{"compound": "Mn2SrO4", "space_group": "Ama2", "method": "r2SCAN+rVV10", "largest atomic moment [μB]": 3.16, "magnetisation [T]": 0.00, "lead of parallel spins over the best other order [meV per magnetic atom]": -46}
{"compound": "Co5Na3F16", "space_group": "P-1", "method": "r2SCAN+U", "largest atomic moment [μB]": 3.07, "magnetisation [T]": 0.48, "lead of parallel spins over the best other order [meV per magnetic atom]": -16.1}
{"compound": "TlLi5", "space_group": "F-43m", "method": "r2SCAN", "largest atomic moment [μB]": 0.12, "magnetisation [T]": 0.03, "size of the spin polarisation at Fermi level [%]": 54, "lead of parallel spins over the best other order [meV per magnetic atom]": 16.4}
{"compound": "Ra3Mn4O9", "space_group": "P-6m2", "method": "r2SCAN+U", "remark": "the magnetic order is undecided", "largest atomic moment [μB]": 4.32, "magnetisation [T]": 0.31, "lead of parallel spins over the best other order [meV per magnetic atom]": -57}
{"compound": "Cu2(SO4)3", "space_group": "R-3", "method": "r2SCAN", "largest atomic moment [μB]": 1.04, "magnetisation [T]": 0.23, "lead of parallel spins over the best other order [meV per magnetic atom]": 8}
{"compound": "MnC2N2", "space_group": "P-43m", "method": "r2SCAN", "largest atomic moment [μB]": 3.89, "magnetisation [T]": 0.00, "lead of parallel spins over the best other order [meV per magnetic atom]": -88}
{"compound": "NiCrGdB6", "space_group": "Imm2", "method": "r2SCAN", "largest atomic moment [μB]": 6.97, "magnetisation [T]": 0.84, "size of the spin polarisation at Fermi level [%]": 62}
{"compound": "CrAlZnO4", "space_group": "Imma", "method": "r2SCAN+U", "largest atomic moment [μB]": 2.43, "magnetisation [T]": 0.00, "lead of parallel spins over the best other order [meV per magnetic atom]": -15}
{"compound": "ReMnSr2O6", "space_group": "P21/c", "method": "r2SCAN", "largest atomic moment [μB]": 3.87, "magnetisation [T]": 0.34, "size of the spin polarisation at Fermi level [%]": 6, "lead of parallel spins over the best other order [meV per magnetic atom]": 17, "measured": "saturation moment per atom 0.28 μB (double perovskite, 4.2 K, at 5 T)"}
{"compound": "FeMn", "space_group": "P4/mmm", "method": "r2SCAN", "largest atomic moment [μB]": 3.53, "size of the spin polarisation at Fermi level [%]": 0.0}
{"compound": "EuBrF", "space_group": "R-3m", "method": "r2SCAN", "remark": "the magnetic order is undecided", "largest atomic moment [μB]": 6.74, "magnetisation [T]": 1.04, "lead of parallel spins over the best other order [meV per magnetic atom]": 0.0}
{"compound": "Fe2KF7", "space_group": "I4/mmm", "method": "PBE", "largest atomic moment [μB]": 3.60, "magnetisation [T]": 0.00, "lead of parallel spins over the best other order [meV per magnetic atom]": -168}
{"compound": "CrPdRbF6", "space_group": "Imma", "method": "r2SCAN+U", "largest atomic moment [μB]": 2.37, "magnetisation [T]": 0.08, "lead of parallel spins over the best other order [meV per magnetic atom]": -33}
{"compound": "Sr2MnO2(BO3)", "space_group": "Ima2", "method": "r2SCAN+U", "largest atomic moment [μB]": 3.30, "magnetisation [T]": 0.00, "lead of parallel spins over the best other order [meV per magnetic atom]": -5}
{"compound": "Nb3CrS6", "space_group": "P6322", "method": "PBE", "largest atomic moment [μB]": 2.63, "magnetisation [T]": 0.20, "size of the spin polarisation at Fermi level [%]": 92, "lead of parallel spins over the best other order [meV per magnetic atom]": 23, "measured": "saturation moment per atom 0.32 μB (hexagonal Nb3CoS6 type, single crystal, 2 K, SQUID magnetometry)"}
{"compound": "EuB2O3F2", "space_group": "P31m", "method": "HSE06+D3", "largest atomic moment [μB]": 6.82, "magnetisation [T]": 1.04, "lead of parallel spins over the best other order [meV per magnetic atom]": 0.0}